With r2SCAN meta-GGA, we obtain for LaCeH2S2 [P-6m2, #187] a site moments (Ce) of 0.92 μB.
Calculations on a (100)-oriented BeCdSe2 surface [Pmn2_1, #31] (5.8 Å thick layer) with HSE06 hybrid DFT yield a calculated smallest direct gap of 3.062 eV.
With r2SCAN meta-GGA, we obtain for Y12Ga9Ge11 [Amm2, #38] an electrons per atom (filled shells, Y 4d) of 2.2, a band centre from the Fermi level (filled shells, Y 4d) of -2.49 eV, an electrons per atom (filled shells, Ga 4s) of 1.1, a band centre from the Fermi level (filled shells, Ga 4s) of -6.49 eV, an electrons per atom (filled shells, Ga 4p) of 2.1 and a band centre from the Fermi level (filled shells, Ga 4p) of -3.30 eV.
With DFT-LDA, we obtain for Hf4FeSi [P4/mcc, #124] a density of states within about 0.4 eV of the Fermi level of 1.029 states/eV per atom.
Calculations on BaAlBO4 [P2_1/c, #14] with r2SCAN meta-GGA yield a net magnetic moment of 0.00 μB/atom.
With a search for surface states (r²SCAN+rVV10), we obtain for CuCd2GaTe4 [I-42m, #121] (remark: may differ on a face or cut of like energy) a calculated reach of empty surface states into the gap of 0.00 eV, a calculated reach of filled surface states into the gap of 0.00 eV and a calculated part of the gap that surface states fill of 0.00 eV.
With G₀W₀@r²SCAN, plus r²SCAN's shift by spin-orbit coupling, we obtain for Na2Ta4O11 [R-3c, #167] (using the r²SCAN-relaxed structure) a calculated band gap of 5.25 eV. Experiment gives it a band gap of 4.1 eV (powder, UV-vis diffuse reflectance).
With HSE06 hybrid DFT, we obtain for Cs2AlInC4O12 [P-1] (remark: doubtful: two programs disagree under PBEsol) a hole mass (harmonic mean over directions) of 4.971 m_e.
Calculations on As vacancy in In3AsSe3 [Cm] (in the growth that favours it most) with r²SCAN+rVV10 with HSE06 band edges (remark: further charges may be stable) yield a formation energy with Fermi level at valence band top (charge 0) of 1.90 eV, a formation energy with Fermi level at valence band top (charge -1) of 2.25 eV and a formation energy with Fermi level at valence band top (charge -2) of 3.88 eV.
Calculations on (NH4)2RuCl6 [Fm-3m, #225] with r²SCAN+rVV10 yield a calculated band gap of 0.26 eV.
Calculations on Hf4N [Cmmm, #65] (at the lattice parameters of Ti4N) with HISS (remark: without LO-TO splitting) yield a highest zone-center phonon frequency of 731 cm-1.
Calculations on TiMn3RuP4 [C2/m, #12] with r²SCAN+rVV10 yield a density of 5.89 g/cm³, an energy above competing phases of 98 meV/atom, a cohesive energy of 4.72 eV/atom and a states at Fermi level of 0.45 per eV per atom.
With r²SCAN+rVV10, we obtain for Re (0001) on a tungsten carbide-type MoC (10−10) substrate a work of separation of 5.63 J/m², a work of adhesion (at most twice the metal's surface energy) of 5.63 J/m², a contact angle of 41 degrees and a spacing of 1.55 Å.
With HSE06 + SOC, we obtain for electron transport in AgInGeS4 [I-4, #82] a Seebeck coefficient at 300 K (doping 1e+18 per cm³) of -324 μV/K, a Seebeck coefficient at 300 K (doping 1e+19 per cm³) of -145 μV/K and a Seebeck coefficient at 300 K (doping 1e+20 per cm³) of -39 μV/K.
Calculations on LaZnO2 [P-1, #2] with r2SCAN meta-GGA yield a net magnetic moment of 0.00 μB/atom.
Calculations on Fr2NiF5 [P4/mmm, #123] with HSE06 hybrid DFT yield a calculated least direct gap of 3.61 eV and a calculated band gap with spin-orbit coupling of 3.61 eV.